When AuSF (space group C2/m, No. 12) is calculated with rVV10, the calculated band gap is 0.00 eV. When orthorhombic SrPbO3 (space group Pnma) is calculated with DD-r²SCANH with spin-orbit coupling, the calculated band gap is 1.85 eV. In experiments on it, the band gap is 1.76 eV (optical). When D023 ZrAl3 (space group I4/mmm) is calculated with DFT-r2SCAN, the calculated band gap is 0.00 eV. In experiments on it, the band gap is 0 eV (tetragonal, a metal, no gap). When SrCuMnSe3 (space group Cmcm, No. 63) is calculated with DFT-HSE06, the calculated band gap is 0.00 eV. We ran DFT-HSE06 on TmOBr (space group R-3m) (remark: 4f levels left out) and found that its calculated band gap is 4.96 eV. We ran DFT-HSE06 on Na4ReN3 (space group Cc) and found that its calculated band gap is 3.71 eV. We ran DFT-HSE06 on Ga6AsP4Sb (space group P1) and found that its calculated band gap is 1.15 eV. We ran DFT-r2SCAN on BaCoO2(10-10) surface (space group P3121, No. 152) (6.6 Å thin film) and found that its calculated band gap is 1.05 eV. We ran DFT-HSE06 on Fe2BiSbO8 (space group Immm, No. 71) (remark: not the ground state; doubtful) and found that its calculated band gap is 1.58 eV. When Al3Se2S (space group P3m1, No. 156) (cell parameters taken from Ga3Se2S) is calculated with HSE06+D3(BJ) (remark: doubtful: a control may not isolate what it is meant to, or may not be quite as described), the calculated band gap is 1.76 eV. When CsKAgBr3 (space group P21/m) is calculated with DFT-HSE06, the calculated band gap is 3.88 eV. We ran DFT-HSE06 on CrVO4 (space group P21) and found that its calculated band gap is 2.01 eV. Measurements on CrVO4 (orthorhombic CrVO4-type (phase III), Cmcm) find a band gap of 2.62 eV (powder, 300 K, optical absorption). When Cs2SiSe3 (space group C2/m) is calculated with DFT-HSE06, the calculated band gap is 3.16 eV. We ran DFT-HSE06 on Sr3MgV2O9 (space group P-3m1, No. 164) and found that its calculated band gap is 2.58 eV. We ran LAK on BaMnSb2 (space group P4/nmm, No. 129) (cell parameters taken from SrMnSb2) and found that its calculated band gap is 0.00 eV. When elemental tin (space group I4/m, No. 87) is calculated with DFT-HSE06, the calculated band gap is 0.00 eV. Experiment gives Sn (Fd-3m) a band gap of 0 eV (at an unstated temperature). We ran DD-r²SCANH on TlHSiF6 (space group P1) and found that its calculated band gap is 9.41 eV. When NiSnSe4 (space group C2/m, No. 12) is calculated with r²SCAN+rVV10, the calculated band gap is 0.00 eV. When TiCo4Sn (space group F-43m, No. 216) is calculated with DFT-r2SCAN, the calculated band gap is 0.00 eV. We ran HSEsol on SrLaCo (space group Cmcm) and found that its calculated band gap is 0.00 eV. We ran HSE12 on a freestanding sheet of HfZr3S8 (space group R-3m, No. 166) (layer count 1) and found that its calculated band gap is 2.27 eV. When yttrium orthoscandate (space group Ibca, No. 73) is calculated with GW (G0W0 from r²SCAN), the calculated band gap is 6.24 eV. Experiment gives YScO3 (amorphous) a band gap of 6.0 eV (film). We ran HSE12s on Cd5SnS5Te (space group P3m1, No. 156) (cell parameters taken from Pb5SnS5Te) and found that its calculated band gap is 1.30 eV. We ran PBE0 on BaBe2ZnB2O6F2 (space group P-3, No. 147) (P = 4 GPa) and found that its calculated band gap is 8.20 eV. We ran DFT-HSE06 on sodium lithium carbonate (space group P1, No. 1) and found that its calculated band gap is 6.65 eV. We ran DFT-HSE06 on C11H16O6 (space group P21, No. 4) and found that its calculated band gap is 5.82 eV. When AuGaS2 (space group Cc, No. 9) is calculated with DFT-HSE06, the calculated band gap is 2.14 eV. We ran DFT-HSE06 on RbSr2US5 (space group Immm, No. 71) and found that its calculated band gap is 2.06 eV. We ran AM05 on V2Ru4ZnSi (space group P4/nmm, No. 129) and found that its calculated band gap is 0.00 eV. When BaHgSnTe4 (space group P4/nbm, No. 125) is calculated with G0W0 with spin-orbit coupling, the calculated band gap is 1.17 eV. When Co3Cu5 (space group P4/mmm, No. 123) is calculated with DFT-r2SCAN, the calculated band gap is 0.00 eV. We ran DFT-r2SCAN on SrLaNi2Sn4 (space group Amm2, No. 38) and found that its calculated band gap is 0.00 eV.